Computed values

At the r²SCAN+rVV10 level, CdF2 (111) grown on YF3 (101) shows an interface separation energy of 1.01 J m⁻², a minimum distance across the interface d_min of 2.19 Å and an interfacial dipole energy of -0.28 eV.
According to r2SCAN, Pd7MnTe2 (space group I4/mmm) has a tellurium 5p occupation number per atom of 4.0 and a mean energy of the filled tellurium 5p states measured from the Fermi level of -4.80 eV.
According to r2SCAN, Ga4AuPd3 (space group R3) has an imaginary part of the interband dielectric function at 3 eV of 15 and an imaginary part of the interband dielectric function at 5 eV of 7.1.
At the r²SCAN+U+rVV10 level, CrF3 (space group R-3) shows an electron band mass of 6.30 m0.
At the r2SCAN level, NbMo3Fe8 (space group P3m1) shows a logarithmic volume derivative of the magnetic moment of 0.91 and a modulus of hydrostatic compression of 198 GPa.
At the PBEsol level, VW2TiSi8 (space group P4/mmm) shows a lowest zone-center optical phonon frequency (negative if imaginary) of 89.12 cm-1, an ab-plane electron-phonon resistivity at room temperature of 14.86 μΩ-cm, a phonon-limited resistivity along the c axis at room temperature of 39.07 μΩ-cm, an e-ph coupling constant of 0.246 and an electron mean free path at room temperature of 10.79 nm.
At the r2SCAN level, AuMg3 (space group P-3c1) shows a pressure coefficient of the highest-frequency mode of 7.7 cm-1/GPa, a −d ln ω_max/d ln V of 1.55, a lowest Grüneisen parameter among modes from 50 cm-1 upward of 0.8 and a bulk modulus (K) of 64 GPa.
At the r2SCAN level, La2AgSi3 (space group Fmmm) shows a modulus of rigidity of 59 GPa and an E of 145 GPa.
At the r2SCAN level, ThCr2Si2-type Rh2SrAs2 shows a lowest zone-center optical phonon frequency (negative if imaginary) of 94.79 cm-1.
According to r2SCAN, K2HAsO4·6H2O (space group Cc) has a refractive index for light polarized at θ = 48° from z and φ = 0° from x of 1.468, a refractive index for polarisation parallel to the b-axis of 1.478 and a refractive index for light polarized at θ = 42° from z and φ = 180° from x of 1.486.
At the r²SCAN+U level, Cr2Mn2Li3O8 (space group P-1) shows a hole effective mass at 22 degrees from the direction perpendicular to the ab plane of 0.90 m0, a hole mass mh at 2° off the b-axis of 1.9 m0 and a hole effective mass at 17° from [10−1] of 6.5 m0.
At the r2SCAN level, ordered H3In0.5Ga0.5NF3 (space group Cm) shows an electron band mass of 0.55 m0.
At the vdW-DF2 level, fcc Ir (space group Fm-3m) shows a shear modulus of a randomly oriented polycrystal of 165 GPa, an isotropic Young's modulus of 409 GPa, an isotropic transverse contraction ratio of 0.241, a single-crystal elastic constant C11 of 443 GPa, a single-crystal elastic constant C12 of 173 GPa and a single-crystal elastic constant C13 of 173 GPa. Measurements on it find a shear modulus of 214 GPa, a Young's modulus of 517 GPa (polycrystal, annealed), a Poisson's ratio of 0.26, a C11 of 580 GPa (single crystal, 300 K) and a C12 of 242 GPa (single crystal, 300 K).
According to r2SCAN, thallium pyrovanadate (Tl4V2O7) (space group P-3m1) has a convex hull distance ΔE_hull of 0.0 meV atom⁻¹, a cohesive energy (E_coh) of 4.76 eV atom⁻¹, a crystal density of 7.21 g/cm3 and a heat of formation with spin-orbit effects included of -1.818 eV atom⁻¹. In the lab, Tl4V2O7 (phase not stated) shows a density of 8.21 g/cm³ (292 K).
At the rMS-RPBEl level, IrSrSiGe2 (space group Fmm2) (remark: doubtful: it includes the strain energy of another functional's geometry) shows an energy of mixing ΔE_mix (reference states: SrIrGe3 and SrIrSi3, both in space group I4mm) of 23.42 meV atom⁻¹.
According to r²SCAN+rVV10, NH3BH3 (space group Cmc21) has a modulus of the boron nuclear quadrupole coupling e²Qq/h of 1.42 MHz and a highest B NQR frequency of 0.713 MHz.